Experimentally, Ba2Cu3O4Cl2 (I4/mmm) has a volume of 19.10 Å³/atom (diffraction).
Task: estimate the r2SCAN result for tetragonal Ba2Cu3O4Cl2 (space group I4/mmm, no. 139).
Answer: volume 19.4 Å³ per atom

Task: estimate the HSE06 with spin–orbit coupling result for electrons in BaMg(SeO4)2 (space group R-3).
Answer: Seebeck coefficient at 600 K (doping 1e+18 per cm³) -500 μV/K, Seebeck coefficient at 600 K (doping 1e+19 per cm³) -304 μV/K and Seebeck coefficient at 600 K (doping 1e+20 per cm³) -129 μV/K

Task: estimate the r2SCAN result for monoclinic Ni3Ir2Pt2 (space group C2/m, no. 12).
Answer: elastic constant (C46) -22.4 GPa

Q: What does r2SCAN give for trigonal Ba3CaRu2O9 (space group P-3m1, no. 164)?
A: The energy above hull is 0.0 meV/atom, the cohesive energy is 5.47 eV/atom and the density is 6.32 g/cm³.

Q: What does r²SCAN with HSE06 band edges give for a La_{Cu} center in cubic La3Cu3Sb4 (space group I-43d, no. 220) (remark: further charges may be stable)?
A: The unpaired electrons (charge +2) is 0.00 and the unpaired electrons (charge +1) is 1.

Task: estimate the r2SCAN result for a Be_{Sn} center in hexagonal Ti2Sn (space group P63/mmc, no. 194) (1 in every 12 substituted) (remark: doubtful: the average over energy may be far from the value at the Fermi level itself, and can even change the other way).
Answer: density of states within about 0.4 eV of the Fermi level 0.842 states/eV per atom

Q: What does r²SCAN and r²SCAN+rVV10 give for tetragonal Tl2CdSnTe4 (space group I-42m, no. 121)?
A: The refractive indices for light polarised (across c) is 3.363 and the refractive indices for light polarised (along c) is 3.529.

Q: What does r²SCAN with HSE06 band edges give for a F_{O} center in y-YPS (4f position, fractional coordinates 0.33, 0.08, 0.59, optimal growth conditions for forming this defect) (remark: further charges may be stable)?
A: The formation energy with Fermi level at valence band top (charge +1) is -3.01 eV, the formation energy with Fermi level at valence band top (charge 0) is 2.71 eV and the formation energy with Fermi level at valence band top (charge -1) is 7.18 eV.

Q: What does r2SCAN give for Ba2ScOsO6 (space group Fm-3m)?
A: The quadrupole coupling size (Sc) is 1.09 MHz, the highest NQR line (Sc) is 0.233 MHz, the field gradient Vzz (O) is 6.22 ×10²¹ V/m², the field gradient's asymmetry (O) is 0.05, the quadrupole coupling size (O) is 3.85 MHz and the highest NQR line (O) is 1.15 MHz.

Task: estimate the r²SCAN+rVV10 with HSE06 band edges result for the cubic ZnS(100)/RbGeI3(100) heterointerface.
Answer: valence offset (film less substrate) -2.76 eV and conduction offset (film less substrate) 0.28 eV

Q: What does r2SCAN give for monoclinic Dy2O3 (space group C2/m)?
A: The mean on site force constant (Dy) is 255 N/m and the mean on site force constant (O) is 170 N/m.

Task: estimate the r²SCAN+U result for trigonal CeNiV2O8 (space group P-3m1, no. 164).
Answer: electron density of states mass 41 m_e, effective density of conduction states at 300 K 6.7e+21 per cm³, distance to the next conduction band of its spin 0.06 eV, distance to the conduction bottom of the other spin 0.01 eV, hole mass 3.3 m_e and hole density of states mass 3.6 m_e